{"compound": "NaHCl2", "space_group": "Pnnm", "method": "G0W0+BSE", "binding energy Eb of the lowest-energy direct exciton [eV]": 0.973, "lowest dipole-allowed exciton energy [eV]": 7.340, "n at 589 nm including e–h interaction": 1.648}
{"compound": "C4H12I4N2", "space_group": "P-1", "system": "at 3 GPa", "method": "G0W0+BSE", "binding energy Eb of the lowest-energy direct exciton [eV]": 0.927, "lowest dipole-allowed exciton energy [eV]": 2.895, "n at 589 nm including e–h interaction": 2.327}
{"compound": "C₄H₈N₂S₂", "space_group": "C2/c, no. 15", "method": "HSE06+BSE", "binding energy Eb of the lowest-energy direct exciton [eV]": 1.891, "lowest dipole-allowed exciton energy [eV]": 3.869, "n at 589 nm including e–h interaction": 1.915}
{"compound": "Rb₂TeO₂F₄", "space_group": "I4/m, no. 87", "method": "HSE06+BSE", "binding energy Eb of the lowest-energy direct exciton [eV]": 3.186, "lowest dipole-allowed exciton energy [eV]": 2.739}
{"compound": "CsNaSeF6", "space_group": "P312", "system": "-1% biaxial strain in the (0001) plane", "method": "HSE06+BSE", "binding energy Eb of the lowest-energy direct exciton [eV]": 2.467, "lowest dipole-allowed exciton energy [eV]": 3.424, "n at 589 nm including e–h interaction": 1.634}
{"compound": "C3IN", "space_group": "P21/m", "system": "at 3 GPa", "method": "HSE06+BSE", "binding energy Eb of the lowest-energy direct exciton [eV]": 1.201, "n at 589 nm including e–h interaction": 2.433}
{"compound": "Cs₂HfF₄Br₂", "space_group": "C2/m, no. 12", "method": "HSE06+BSE", "binding energy Eb of the lowest-energy direct exciton [eV]": 1.994, "lowest dipole-allowed exciton energy [eV]": 4.324, "n at 589 nm including e–h interaction": 1.757}
{"compound": "oxide argyrodite Li₆PO₅Br", "method": "HSE06+BSE", "binding energy Eb of the lowest-energy direct exciton [eV]": 0.850, "lowest dipole-allowed exciton energy [eV]": 6.248, "n at 589 nm including e–h interaction": 1.774}
{"compound": "C₂ZnN₂", "space_group": "I-42d, no. 122", "system": "at 12 gigapascals", "method": "HSE06+BSE", "binding energy Eb of the lowest-energy direct exciton [eV]": 1.203, "lowest dipole-allowed exciton energy [eV]": 5.198, "n at 589 nm including e–h interaction": 1.873, "lab value": "C2ZnN2 (Pn-3m) at ambient pressure: refractive index = 1.47 (powder, at 589 nm, grain immersion in white light)"}
{"compound": "FrKF2", "space_group": "R-3m", "system": "-1.2% biaxial strain in the (0001) plane", "method": "HSE06+BSE", "binding energy Eb of the lowest-energy direct exciton [eV]": 0.932, "lowest dipole-allowed exciton energy [eV]": 6.137, "n at 589 nm including e–h interaction": 1.609}
{"compound": "HfAl₂F₈", "space_group": "C2/m, no. 12", "system": "(010) plane strained biaxially by +1%", "method": "G0W0+BSE", "binding energy Eb of the lowest-energy direct exciton [eV]": 1.541, "lowest dipole-allowed exciton energy [eV]": 5.136, "n at 589 nm including e–h interaction": 1.554}
{"compound": "CS2", "space_group": "R-3c", "method": "HSE06+BSE", "binding energy Eb of the lowest-energy direct exciton [eV]": 3.058}